Computed values

crystal	space group	system	measured	functional	remark	result
trigonal ordered Mg0.5Zn0.5Se	P3m1	(0001)-plane biaxial strain: +2%	-	PET-MAD-S 1.6+D3(BJ) (machine-learned potential)	-	direction-averaged lattice contribution to the thermal conductivity at room temperature 13.26 W m⁻¹ K⁻¹; in-plane (⊥ c) lattice thermal conductivity at room temperature 13.95 W m⁻¹ K⁻¹; lattice thermal conductivity in the c direction at room temperature 11.88 W m⁻¹ K⁻¹; mean phonon thermal conductivity κph at room temperature, excluding phonon-isotope scattering 14.15 W m⁻¹ K⁻¹
wurtzite GaN	-	-	thermal conductivity = 2.25 W/(cm K) (wurtzite, 300 K), thermal conductivity = 2 W/(cm K) (single crystal, 1e+18 carriers per cm³, in the basal plane, 298 K, n-type, laser flash), thermal conductivity = 200 W/(m K) (along c)	PET-MAD-S 1.6 (machine-learned potential)	-	direction-averaged lattice contribution to the thermal conductivity at room temperature 205.9 W m⁻¹ K⁻¹; in-plane (⊥ c) lattice thermal conductivity at room temperature 207.3 W m⁻¹ K⁻¹; lattice thermal conductivity in the c direction at room temperature 203.0 W m⁻¹ K⁻¹; mean phonon thermal conductivity κph at room temperature, excluding phonon-isotope scattering 280.6 W m⁻¹ K⁻¹
cubic K2S	Fm-3m	+3% [111] uniaxial strain	-	PET-OMat-S (machine-learned potential)	-	direction-averaged lattice contribution to the thermal conductivity at room temperature 2.529 W m⁻¹ K⁻¹; in-plane (⊥ c) lattice thermal conductivity at room temperature 2.598 W m⁻¹ K⁻¹; lattice thermal conductivity in the c direction at room temperature 2.391 W m⁻¹ K⁻¹; mean phonon thermal conductivity κph at room temperature, excluding phonon-isotope scattering 2.543 W m⁻¹ K⁻¹
tetragonal GeSi2	I-4m2	-	-	PET-MAD-S 1.6 (machine-learned potential)	-	direction-averaged lattice contribution to the thermal conductivity at room temperature 77.13 W m⁻¹ K⁻¹; in-plane (⊥ c) lattice thermal conductivity at room temperature 84.95 W m⁻¹ K⁻¹; lattice thermal conductivity in the c direction at room temperature 61.49 W m⁻¹ K⁻¹; mean phonon thermal conductivity κph at room temperature, excluding phonon-isotope scattering 87.66 W m⁻¹ K⁻¹
cubic ordered AlAs0.75P0.25	P-43m	-	-	PET-OMat-S (machine-learned potential)	doubtful	direction-averaged lattice contribution to the thermal conductivity at room temperature 51.16 W m⁻¹ K⁻¹; mean phonon thermal conductivity κph at room temperature, excluding phonon-isotope scattering 51.16 W m⁻¹ K⁻¹
rock salt ZnO	-	-	ZnO (wurtzite, P63mc): thermal conductivity = 60 W/(m K) (300 K)	PET-MAD-S 1.6+D3(BJ) (machine-learned potential)	-	direction-averaged lattice contribution to the thermal conductivity at room temperature 13.41 W m⁻¹ K⁻¹; mean phonon thermal conductivity κph at room temperature, excluding phonon-isotope scattering 13.64 W m⁻¹ K⁻¹
zinc blende InP	F-43m	-	thermal conductivity = 0.67 W/(cm K) (zincblende, 300 K, n-type, 7e15 to 2e17 cm-3, macrocrystalline)	PET-OMAD-S (machine-learned potential)	-	direction-averaged lattice contribution to the thermal conductivity at room temperature 59.24 W m⁻¹ K⁻¹; mean phonon thermal conductivity κph at room temperature, excluding phonon-isotope scattering 59.86 W m⁻¹ K⁻¹
α-LiMgP	-	-	-	DFT (PBEsol)	doubtful	direction-averaged lattice contribution to the thermal conductivity at room temperature 11.31 W m⁻¹ K⁻¹; mean phonon thermal conductivity κph at room temperature, excluding phonon-isotope scattering 11.70 W m⁻¹ K⁻¹
antifluorite Li2S	Fm-3m	-1% [111] uniaxial strain	-	PET-OMAD-S (machine-learned potential)	-	direction-averaged lattice contribution to the thermal conductivity at room temperature 12.29 W m⁻¹ K⁻¹; in-plane (⊥ c) lattice thermal conductivity at room temperature 11.99 W m⁻¹ K⁻¹; lattice thermal conductivity in the c direction at room temperature 12.89 W m⁻¹ K⁻¹; mean phonon thermal conductivity κph at room temperature, excluding phonon-isotope scattering 12.77 W m⁻¹ K⁻¹
tetragonal ordered AlAs0.5Sb0.5	P-4m2	-1.2% [001] uniaxial strain	-	PET-OMat-S (machine-learned potential)	-	direction-averaged lattice contribution to the thermal conductivity at room temperature 37.65 W m⁻¹ K⁻¹; in-plane (⊥ c) lattice thermal conductivity at room temperature 39.83 W m⁻¹ K⁻¹; lattice thermal conductivity in the c direction at room temperature 33.31 W m⁻¹ K⁻¹; mean phonon thermal conductivity κph at room temperature, excluding phonon-isotope scattering 38.27 W m⁻¹ K⁻¹
YNiSb	F-43m	at 2 GPa	YNiSb (F-43m) at ambient pressure: thermal conductivity = 2.3 W/(m K) (300 K, lattice part)	PET-MAD-S 1.6 (machine-learned potential)	-	direction-averaged lattice contribution to the thermal conductivity at room temperature 8.074 W m⁻¹ K⁻¹; mean phonon thermal conductivity κph at room temperature, excluding phonon-isotope scattering 8.275 W m⁻¹ K⁻¹
moissanite-6H (SiC)	-	(11-20)-plane biaxial strain: +1.6%	unstrained SiC (6H, P63mc): thermal conductivity = 4.9 W/(cm K) (298 K), thermal conductivity = 490 W/(m K) (single crystal, in the basal plane, 300 K, high purity), thermal conductivity = 273 W/(m K) (single crystal, along c, 300 K, semi-insulating)	PET-OMAD-S+D3(BJ) (machine-learned potential)	-	direction-averaged lattice contribution to the thermal conductivity at room temperature 358.0 W m⁻¹ K⁻¹; in-plane (⊥ c) lattice thermal conductivity at room temperature 405.5 W m⁻¹ K⁻¹; lattice thermal conductivity in the c direction at room temperature 263.0 W m⁻¹ K⁻¹; mean phonon thermal conductivity κph at room temperature, excluding phonon-isotope scattering 401.3 W m⁻¹ K⁻¹